Laboratory data

## C13H18Cl2FeN4O (P1, Z = 1, 110 K, diffraction)
Experimental results
cell volume: 402.3 Å³

## Al2Ca3(SiO4)3 (grossular, Ia-3d, 160 atoms per cell)
Experimental results
cell volume: 1681 Å³

## La2O3 (hexagonal, P-3m1, Z = 1)
Experimental results
cell volume: 82.9 Å³

## USb (Fm-3m, Z = 4, 300 K)
Experimental results
cell volume: 237.3 Å³

## Li2Be2H4NF7 (Pnma, 64 atoms per cell, diffraction)
Experimental results
cell volume: 611.2 Å³

## C6H7O2N2Cl (P-1, 72 atoms per cell, 293 K, diffraction)
Experimental results
cell volume: 765.8 Å³

## LiNbO3 (R3c, hexagonal axes, 30 atoms per cell, diffraction)
Experimental results
cell volume: 318.5 Å³

## GdC2 (CaC2 type, I4/mmm, Z = 2)
Experimental results
cell volume: 86.16 Å³

## K2AlF5 (Cs2MnF5 structure type, tetragonal, P4/mmm, Z = 1, powder)
Experimental results
cell volume: 131.9 Å³

## Ce(GeRu)2 (I4/mmm, 10 atoms per cell, polycrystal, X-ray diffraction)
Experimental results
cell volume: 183.1 Å³

## Mn2P (P-62m, 9 atoms per cell, Guinier X-ray powder diffraction)
Experimental results
cell volume: 110.8 Å³

## RbC6Br4O2 (P212121, 52 atoms per cell, 293 K, diffraction)
Experimental results
cell volume: 1051 Å³